ThSiTe (No. 139) by r2SCAN+rVV10 -> energy above the convex hull 30 meV per atom, cohesive energy E_c 5.58 eV atom⁻¹, DOS at the Fermi level 0.20 per eV per atom, unenhanced Sommerfeld coefficient γ 1.44 mJ/(mol K²), crystal density 8.08 g/cm^3, DFT+SOC formation energy -1.021 eV atom⁻¹; vs experiment: ThSiTe (tetragonal): density = 8.07 g/cm³ (powder, calculated from X-ray cell)
ScMn2Ga4 (I4/mmm) by r²SCAN -> energy above the convex hull 21 meV per atom, cohesive energy E_c 3.50 eV atom⁻¹, DOS at the Fermi level 0.39 per eV per atom, unenhanced Sommerfeld coefficient γ 6.51 mJ/(mol K²), crystal density 6.60 g/cm^3
HfPdCu2 (No. 59) by r²SCAN -> energy above the convex hull 51 meV per atom, cohesive energy E_c 4.95 eV atom⁻¹, DOS at the Fermi level 0.42 per eV per atom, unenhanced Sommerfeld coefficient γ 4.00 mJ/(mol K²), crystal density 11.68 g/cm^3, DFT+SOC formation energy -0.388 eV atom⁻¹
Ca2AuGa3 (No. 25) by r²SCAN -> energy above the convex hull 24 meV per atom, cohesive energy E_c 3.35 eV atom⁻¹, DOS at the Fermi level 0.37 per eV per atom, unenhanced Sommerfeld coefficient γ 5.22 mJ/(mol K²), crystal density 6.15 g/cm^3, DFT+SOC formation energy -0.674 eV atom⁻¹
EuAg2InS4 (No. 121) by r²SCAN -> energy above the convex hull 40 meV per atom, cohesive energy E_c 3.68 eV atom⁻¹, DOS at the Fermi level 0.78 per eV per atom, unenhanced Sommerfeld coefficient γ 14.72 mJ/(mol K²), crystal density 5.63 g/cm^3
CoZnGa (No. 47) by r²SCAN -> energy above the convex hull 0.0 meV per atom, cohesive energy E_c 3.16 eV atom⁻¹, DOS at the Fermi level 0.25 per eV per atom, unenhanced Sommerfeld coefficient γ 1.80 mJ/(mol K²), crystal density 7.31 g/cm^3
AgNiAuO4 (No. 74) by r2SCAN+U -> energy above the convex hull 120 meV per atom, DOS at the Fermi level 0.38 per eV per atom, unenhanced Sommerfeld coefficient γ 6.30 mJ/(mol K²), crystal density 8.19 g/cm^3, DFT+SOC formation energy -0.440 eV atom⁻¹
CrCo2Ru (No. 123) by r²SCAN -> energy above the convex hull 97 meV per atom, cohesive energy E_c 4.71 eV atom⁻¹, DOS at the Fermi level 0.70 per eV per atom, unenhanced Sommerfeld coefficient γ 6.64 mJ/(mol K²), crystal density 9.21 g/cm^3
Sr3ReO6 (No. 14) by r²SCAN -> energy above the convex hull 24 meV per atom, cohesive energy E_c 5.68 eV atom⁻¹, DOS at the Fermi level 0.09 per eV per atom, unenhanced Sommerfeld coefficient γ 2.1 mJ/(mol K²), crystal density 6.17 g/cm^3, DFT+SOC formation energy -2.679 eV atom⁻¹
Ti2MnRh3 (No. 65) by r²SCAN -> energy above the convex hull 12 meV per atom, cohesive energy E_c 5.58 eV atom⁻¹, DOS at the Fermi level 0.50 per eV per atom, unenhanced Sommerfeld coefficient γ 7.02 mJ/(mol K²), crystal density 8.79 g/cm^3
Nb4WMo (No. 65) by r²SCAN -> energy above the convex hull 8 meV per atom, cohesive energy E_c 6.62 eV atom⁻¹, DOS at the Fermi level 0.90 per eV per atom, unenhanced Sommerfeld coefficient γ 12.78 mJ/(mol K²), crystal density 10.5 g/cm^3, DFT+SOC formation energy -0.056 eV atom⁻¹
Ba8As5O (I-4) by r2SCAN+rVV10 -> energy above the convex hull 115 meV per atom, cohesive energy E_c 4.04 eV atom⁻¹, DOS at the Fermi level 0.69 per eV per atom, unenhanced Sommerfeld coefficient γ 22.8 mJ/(mol K²), crystal density 5.29 g/cm^3
YbPd2Si2 (No. 139) by r²SCAN -> energy above the convex hull 0.0 meV per atom, cohesive energy E_c 4.80 eV atom⁻¹, DOS at the Fermi level 0.97 per eV per atom, unenhanced Sommerfeld coefficient γ 11.45 mJ/(mol K²), crystal density 8.65 g/cm^3, DFT+SOC formation energy -0.892 eV atom⁻¹; vs experiment: Sommerfeld coefficient = 203 mJ/(mol K²) (from the heat capacity)
Mg2Au4InSn (No. 166) by r²SCAN -> energy above the convex hull 86 meV per atom, cohesive energy E_c 3.19 eV atom⁻¹, DOS at the Fermi level 0.27 per eV per atom, unenhanced Sommerfeld coefficient γ 5.04 mJ/(mol K²), crystal density 11.67 g/cm^3, DFT+SOC formation energy -0.341 eV atom⁻¹
Mg6NiCrO8 (No. 123) by r2SCAN+U -> energy above the convex hull 117 meV per atom, DOS at the Fermi level 0.06 per eV per atom, unenhanced Sommerfeld coefficient γ 2.4 mJ/(mol K²), crystal density 4.24 g/cm^3
NbRh6Sn (P4/mmm) by r²SCAN -> energy above the convex hull 0.0 meV per atom, cohesive energy E_c 5.75 eV atom⁻¹, DOS at the Fermi level 0.54 per eV per atom, unenhanced Sommerfeld coefficient γ 10.08 mJ/(mol K²), crystal density 11.64 g/cm^3, DFT+SOC formation energy -0.451 eV atom⁻¹
KPu2S6 (No. 71) by r²SCAN -> energy above the convex hull 0.0 meV per atom, cohesive energy E_c 4.35 eV atom⁻¹, DOS at the Fermi level 0.37 per eV per atom, unenhanced Sommerfeld coefficient γ 7.92 mJ/(mol K²), crystal density 5.35 g/cm^3, DFT+SOC formation energy -1.568 eV atom⁻¹
UCCl (No. 12) by r2SCAN+rVV10 -> energy above the convex hull 0.0 meV per atom, cohesive energy E_c 6.22 eV atom⁻¹, DOS at the Fermi level 0.07 per eV per atom, unenhanced Sommerfeld coefficient γ 0.48 mJ/(mol K²), crystal density 7.93 g/cm^3, DFT+SOC formation energy -1.214 eV atom⁻¹
Ti5Sn4 (No. 193) by r²SCAN -> energy above the convex hull 18 meV per atom, cohesive energy E_c 4.43 eV atom⁻¹, DOS at the Fermi level 0.47 per eV per atom, unenhanced Sommerfeld coefficient γ 10.08 mJ/(mol K²), crystal density 6.92 g/cm^3, DFT+SOC formation energy -0.379 eV atom⁻¹
LaPd8Au4 (No. 139) by r²SCAN -> energy above the convex hull 55 meV per atom, cohesive energy E_c 4.17 eV atom⁻¹, DOS at the Fermi level 0.54 per eV per atom, unenhanced Sommerfeld coefficient γ 16.4 mJ/(mol K²), crystal density 12.93 g/cm^3, DFT+SOC formation energy -0.303 eV atom⁻¹
La2MnScSe6 (No. 14) by r2SCAN+rVV10 -> energy above the convex hull 38 meV per atom, cohesive energy E_c 5.09 eV atom⁻¹, DOS at the Fermi level 0.03 per eV per atom, unenhanced Sommerfeld coefficient γ 0.8 mJ/(mol K²), crystal density 5.73 g/cm^3
Sr3Fe2RuO9 (P-3m1) by r2SCAN+U -> energy above the convex hull 17 meV per atom, DOS at the Fermi level 0.07 per eV per atom, unenhanced Sommerfeld coefficient γ 2.6 mJ/(mol K²), crystal density 5.77 g/cm^3
SrCu2Zn10 (No. 69) by r²SCAN -> energy above the convex hull 71 meV per atom, cohesive energy E_c 2.01 eV atom⁻¹, DOS at the Fermi level 0.37 per eV per atom, unenhanced Sommerfeld coefficient γ 11.4 mJ/(mol K²), crystal density 7.21 g/cm^3
TaNbRuRh (I-4m2) by r²SCAN -> energy above the convex hull 99 meV per atom, cohesive energy E_c 6.88 eV atom⁻¹, DOS at the Fermi level 1.03 per eV per atom, unenhanced Sommerfeld coefficient γ 9.76 mJ/(mol K²), crystal density 12.62 g/cm^3, DFT+SOC formation energy -0.351 eV atom⁻¹
NiRuP (F-43m) by r²SCAN -> energy above the convex hull 0.0 meV per atom, cohesive energy E_c 5.37 eV atom⁻¹, DOS at the Fermi level 0.42 per eV per atom, unenhanced Sommerfeld coefficient γ 2.94 mJ/(mol K²), crystal density 8.29 g/cm^3
NiAg3Al6 (No. 58) by r²SCAN -> energy above the convex hull 85 meV per atom, cohesive energy E_c 3.59 eV atom⁻¹, DOS at the Fermi level 0.23 per eV per atom, unenhanced Sommerfeld coefficient γ 5.4 mJ/(mol K²), crystal density 5.64 g/cm^3
Sc3AuAl3Sn2 (No. 189) by r²SCAN -> energy above the convex hull 59 meV per atom, cohesive energy E_c 4.24 eV atom⁻¹, DOS at the Fermi level 0.67 per eV per atom, unenhanced Sommerfeld coefficient γ 14.22 mJ/(mol K²), crystal density 5.99 g/cm^3, DFT+SOC formation energy -0.605 eV atom⁻¹
La3IrIn5 (P-62m) by r²SCAN -> energy above the convex hull 0.0 meV per atom, cohesive energy E_c 4.15 eV atom⁻¹, DOS at the Fermi level 0.46 per eV per atom, unenhanced Sommerfeld coefficient γ 9.81 mJ/(mol K²), crystal density 8.14 g/cm^3, DFT+SOC formation energy -0.722 eV atom⁻¹
Sr2Rh3Ge (R-3m) by r²SCAN -> energy above the convex hull 9 meV per atom, cohesive energy E_c 4.49 eV atom⁻¹, DOS at the Fermi level 0.49 per eV per atom, unenhanced Sommerfeld coefficient γ 6.84 mJ/(mol K²), crystal density 8.11 g/cm^3
Mn2RhPd (No. 65) by r²SCAN -> energy above the convex hull 15 meV per atom, cohesive energy E_c 4.47 eV atom⁻¹, DOS at the Fermi level 0.59 per eV per atom, unenhanced Sommerfeld coefficient γ 5.60 mJ/(mol K²), crystal density 9.27 g/cm^3
HfNbSn4 (No. 140) by r²SCAN -> energy above the convex hull 61 meV per atom, cohesive energy E_c 4.44 eV atom⁻¹, DOS at the Fermi level 0.59 per eV per atom, unenhanced Sommerfeld coefficient γ 8.28 mJ/(mol K²), crystal density 8.73 g/cm^3, DFT+SOC formation energy -0.136 eV atom⁻¹
W2FeB2 (No. 71) by r²SCAN -> energy above the convex hull 16 meV per atom, cohesive energy E_c 6.96 eV atom⁻¹, DOS at the Fermi level 0.41 per eV per atom, unenhanced Sommerfeld coefficient γ 4.85 mJ/(mol K²), crystal density 14.3 g/cm^3, DFT+SOC formation energy -0.348 eV atom⁻¹